Simulation summary

Formula  Symmetry  System  Theory  Volume [Å³ per atom]  observed
KTlMn2Br6  C2/c  -  r²SCAN+U+rVV10  32.9  -
GaIn2As2Sb  P3m1  -  DFT-HSE06  28.8  -
C17H16O3  P21  -  r²SCAN+rVV10  9.0  -
Cu0.75Fe2.25Sn  P63/mmc  random mixed crystal  DFT-r2SCAN  14.2  -
BaGe5  Imma  -  DFT-r2SCAN  23.8  volume 23.24 Å³/atom (293 K, diffraction)
merenskyite (PdTe2)  -  -  DFT-PBEsol  23.9  volume 23.90 Å³/atom (113 K, diffraction)
NiVO2  P21/m  -  DFT-r2SCAN  10.8  -
Ca16Si3Sb2Te7  P1  -  r²SCAN+rVV10  29.1  -
ZnGa2Te4  I-42m  -  DFT-HSE06  30.7  -
Sr3Au2O4  P-1  -  DFT-r2SCAN  19.8  -
Ge3Si  P-4m2  P = 4 GPa  GFN1-xTB (tight binding)  22.6  -
Sn2H2Cl4  P21/c  -  HSE06+D3(BJ)  24.9  -
EuH2  P63/mmc  -  DFT-r2SCAN  12.6  EuH2 (Pnma): volume 14.20 Å³/atom (diffraction)
Sc2Pt4Si3  Cmce  -  DFT-r2SCAN  15.7  -
Rb4FeSbCl12  P4/mmm  -  r²SCAN+U+rVV10  27.3  -
CoIr2Al4  C2/m  -  DFT-r2SCAN  14.4  -
CdHg2Zn2Se5  R3m  -  PET-OMat-S (machine-learned potential)  27.7  -
Sr4MnRuO8  Cmmm  -  r²SCAN+U  13.7  -
Ba2LuO3F  P4/nmm  -  DFT-r2SCAN  18.0  -
PdRuF6  R-3  +1% biaxial strain in the (0001) plane  DFT-r2SCAN  13.1  -
Ba3Ga4O9  P-1  -  DFT-HSE06  16.8  -
TlGa2I3  I4/mmm  -  r²SCAN+rVV10  37.3  -
Ho2O2Se  P-3m1  -  DFT-r2SCAN  16.9  volume 16.98 Å³/atom (diffraction)
Sc3P  Pnma  -  DFT-PBEsol  19.8  -
CsTlZnF6  Imma  -  DFT-r2SCAN  17.9  -
Sc3Ni7B2  R-3m  -  DFT-r2SCAN  11.9  -
Ta5Bi  Cmmm  -  PET-MAD-S 1.6 (machine-learned potential)  18.8  -
Sr2MgBi2  Cmc21  -  DFT-PBEsol  34.6  -
cubic perovskite LiBaF3  -  -  DFT-HSE06  12.8  -
PbMn2Cl6  P-31m  uniaxial strain ε = +2% along [0001]  DFT-r2SCAN  25.8  -
Ni3Pd  I4/mmm  without spin polarization  DFT-HSE06  11.7  -
Nb2MoRu4Ag  P4/mmm  -  DFT-PBEsol  15.0  -